DFT results

formula, symmetry, system, functional, remark, computed widest gap near the Fermi level [eV], computed gap between filled and empty levels [eV], experiment
Cd2Hg2SSe3, Pm, "Te substituting for S, 1 in 4", HSEsol, -, 0.582, 0.582, -
orthorhombic perovskite BaTiO3, -, "Zr substituting for Ti (Zr_{Ti}), 8.33% Zr doping", r²SCAN, -, 2.686, 2.686, "undoped BaTiO3 (P4mm): band gap = 3.1 eV (powder, diffuse reflectance)"
wurtz-stannite Cu2HgSiSe4, -, -, r²SCAN+rVV10, -, 0.279, 0.279, -
MgZnS2, No. 33, "O substituting for S (O_{S}) (site 2 of 2), 1 out of 16", GW (G0W0 from r²SCAN), -, 4.117, 4.117, -
Si2Te, -, 2D form, HSE06, -, 0.301, 0.301, -
skutterudite IrAs3, -, "Os substituting for Ir (Os_{Ir}), 1 out of 8", HSE06, -, 0.656, 0.000, -
Zn3Ga2Se6, No. 146, "S substituting for Se (S_{Se}) (site 1 of 4), 1 out of 18", TPSSh, -, 2.083, 2.083, -
wurtzite ZnSe, -, "Ta substituting for Zn (Ta_{Zn}), 4.17% Ta doping", r²SCAN+rVV10, "doubtful: the moment doesn't fit the electron count, so bands are partly filled on this k-mesh", 1.356, 0.000, "undoped ZnSe (wurtzite, P63mc): band gap = 2.8 eV (0 K, direct)"